DFT results

[GFN1-xTB (tight binding)] trigonal Ge₃C [P3̄m1]: second-order elastic constant C33 = 201.3 GPa, second-order elastic constant C44 = 35.31 GPa, Hill-averaged Poisson ratio = 0.348, hardness (Vickers, empirical estimate) = 4.854 GPa, polycrystalline P-wave velocity = 5.189 km s⁻¹, polycrystalline shear wave velocity = 2.502 km s⁻¹
[revPBE] cubic EuB₆ [Pm3̄m]: second-order elastic constant C33 = 421 GPa, second-order elastic constant C44 = 61.9 GPa, second-order elastic constant C66 = 61.9 GPa [observed: C44 60 GPa (single crystal, 200 K, ultrasonic)]
[B3LYP] Bi2Ge3O9 [P63/m]: second-order elastic constant C33 = 56.8 GPa, second-order elastic constant C44 = 24.0 GPa, second-order elastic constant C66 = 40.6 GPa
[r2SCAN meta-GGA] tetragonal HfTi₃N₂ [P4mm]: second-order elastic constant C33 = 289.8 GPa, second-order elastic constant C44 = 123.5 GPa, Hill-averaged Poisson ratio = 0.248, polycrystalline P-wave velocity = 6.907 km s⁻¹, polycrystalline shear wave velocity = 4.000 km s⁻¹, Debye temperature from elastic constants = 561.7 K
[B3LYP] matlockite-type BaClF [P4/nmm]: second-order elastic constant C33 = 57.5 GPa, second-order elastic constant C44 = 18.5 GPa, second-order elastic constant C66 = 20.3 GPa [observed: C33 65.6 GPa (sound velocities), C44 20.4 GPa (sound velocities), C66 23.8 GPa (sound velocities)]
[r2SCAN meta-GGA] TiBe12 [I4/mmm]: second-order elastic constant C33 = 308 GPa, second-order elastic constant C44 = 138 GPa, second-order elastic constant C66 = 123 GPa
[DFT (PBEsol)] tetragonal Sc₃Zn₂Cd [P4/mmm]: second-order elastic constant C33 = 105.8 GPa, second-order elastic constant C44 = 70.29 GPa, direction-averaged ω_p = 3.601 eV, free-carrier plasma energy in the ab plane = 3.661 eV, c-axis unscreened plasma energy = 3.478 eV, direction-averaged ρλ = 12.84 10⁻¹⁶ Ω m²
[PBE+D3] filled skutterudite LaRu₄P₁₂: second-order elastic constant C33 = 313 GPa, second-order elastic constant C44 = 107 GPa, second-order elastic constant C66 = 107 GPa
[rVV10] InSb: second-order elastic constant C33 = 52.5 GPa, second-order elastic constant C44 = 24.0 GPa, second-order elastic constant C66 = 24.0 GPa [observed: C44 30.2 GPa (single crystal, 300 K)]
[HSE06 hybrid DFT] tetragonal LaFe₂C₂ [I4/mmm]: second-order elastic constant C33 = 233.3 GPa, second-order elastic constant C44 = 56.52 GPa, Hill-averaged Poisson ratio = 0.263, polycrystalline P-wave velocity = 6.402 km s⁻¹, polycrystalline shear wave velocity = 3.629 km s⁻¹, Debye temperature from elastic constants = 522.3 K
[AM05] zircon-type ErVO₄: second-order elastic constant C33 = 321 GPa, second-order elastic constant C44 = 47.4 GPa, second-order elastic constant C66 = 21.2 GPa [observed: C33 313 GPa (Brillouin scattering), C44 50.1 GPa (Brillouin scattering), C66 17.7 GPa (Brillouin scattering)]
[PBE+U] skutterudite CoSb₃: second-order elastic constant C33 = 179 GPa, second-order elastic constant C44 = 49.0 GPa, second-order elastic constant C66 = 49.0 GPa
[DFT (PBEsol)] tetragonal Rb₅AuO₂Te [P4/mmm]: second-order elastic constant C33 = 53.42 GPa, second-order elastic constant C44 = 6.65 GPa, Hill-averaged Poisson ratio = 0.302, polycrystalline P-wave velocity = 2.864 km s⁻¹, polycrystalline shear wave velocity = 1.524 km s⁻¹, Debye temperature from elastic constants = 157.9 K
[BLYP] smithsonite (ZnCO₃) [R3̄c]: second-order elastic constant C33 = 135 GPa, second-order elastic constant C44 = 30.4 GPa, second-order elastic constant C66 = 51.6 GPa
[DFT (PBEsol)] Mg2Cd3S3Te2 [R3m]: second-order elastic constant C33 = 80.86 GPa, second-order elastic constant C44 = 12.29 GPa, Hill-averaged Poisson ratio = 0.358, polycrystalline P-wave velocity = 3.953 km s⁻¹, polycrystalline shear wave velocity = 1.857 km s⁻¹, Debye temperature from elastic constants = 205.8 K
[HSEsol] otavite (CdCO3) [R-3c]: second-order elastic constant C33 = 112 GPa, second-order elastic constant C44 = 37.5 GPa, second-order elastic constant C66 = 49.1 GPa
[DFT (PBEsol)] tetragonal PtVGeSi [P4mm]: second-order elastic constant C33 = 271.8 GPa, second-order elastic constant C44 = 90.37 GPa, Hill-averaged Poisson ratio = 0.319, polycrystalline P-wave velocity = 5.137 km s⁻¹, polycrystalline shear wave velocity = 2.649 km s⁻¹, Debye temperature from elastic constants = 364.2 K
[HSE06 hybrid DFT] hexagonal FeAl₂Si [P6₃/mmc]: second-order elastic constant C33 = 309.7 GPa, second-order elastic constant C44 = 85.45 GPa, Hill-averaged Poisson ratio = 0.305, polycrystalline P-wave velocity = 7.780 km s⁻¹, polycrystalline shear wave velocity = 4.119 km s⁻¹, Debye temperature from elastic constants = 584.0 K
[DFT (PBEsol)] SrCuAs [I41md]: second-order elastic constant C33 = 150.7 GPa, second-order elastic constant C44 = 37.62 GPa, Hill-averaged Poisson ratio = 0.246, polycrystalline P-wave velocity = 4.558 km s⁻¹, polycrystalline shear wave velocity = 2.647 km s⁻¹, Debye temperature from elastic constants = 313.2 K
[HSE06 hybrid DFT] Hf2CS [R3m]: second-order elastic constant C33 = 362.7 GPa, second-order elastic constant C44 = 151.1 GPa, Hill-averaged Poisson ratio = 0.203
[DFT (PBEsol)] hexagonal ZrNi₂Sb [P6₃/mmc]: second-order elastic constant C33 = 224.3 GPa, second-order elastic constant C44 = 76.91 GPa, Hill-averaged Poisson ratio = 0.316, polycrystalline P-wave velocity = 5.383 km s⁻¹, polycrystalline shear wave velocity = 2.792 km s⁻¹, Debye temperature from elastic constants = 373.2 K
[HSE06 hybrid DFT] tetragonal CsCuO [I4/mmm]: second-order elastic constant C33 = 44.26 GPa, second-order elastic constant C44 = 5.18 GPa, Hill-averaged Poisson ratio = 0.344, polycrystalline P-wave velocity = 2.799 km s⁻¹, polycrystalline shear wave velocity = 1.364 km s⁻¹, Debye temperature from elastic constants = 156.0 K
[B3LYP] filled skutterudite LaRu₄Sb₁₂: second-order elastic constant C33 = 189 GPa, second-order elastic constant C44 = 40.5 GPa, second-order elastic constant C66 = 40.5 GPa
[HSE06 hybrid DFT] tetragonal Co₂PtAl₃ [P4/mmm]: second-order elastic constant C33 = 306.4 GPa, second-order elastic constant C44 = 116.6 GPa, Hill-averaged Poisson ratio = 0.255, polycrystalline P-wave velocity = 6.368 km s⁻¹, polycrystalline shear wave velocity = 3.654 km s⁻¹, Debye temperature from elastic constants = 524.9 K